Computed values

Calculations on the Ga₃IO₈(010) surface in Cmmm with band alignment in G0W0 (on r2SCAN's bands) yield a surface quasiparticle ionisation energy (IE) from G_0W_0 of 9.14 eV and a surface one-shot GW electron affinity at the most stable facet of 6.77 eV.
Calculations on the orthorhombic germanium(II) sulfide(100) surface in Pnma with band alignment in G0W0 (on r2SCAN's bands) yield a surface quasiparticle ionisation energy (IE) from G_0W_0 of 5.58 eV, a surface electron affinity χ at the G_0W_0 level of 3.72 eV, a G₀W₀ band-edge margin for HER at pH 7 of 0.30 eV, a hole driving force for water oxidation (G0W0, pH 7) of 0.33 eV and a G₀W₀ minimum band-edge margin for overall water splitting at neutral pH on the lowest-energy surface of 0.30 eV. In experiments on GeS (Pnma), the surface electron affinity is 4.11 eV (photoemission ionisation energy minus band gap). In experiments on GeS (orthorhombic (GeS-type, Pnma)), the surface ionisation energy is 5.7 eV (photoemission).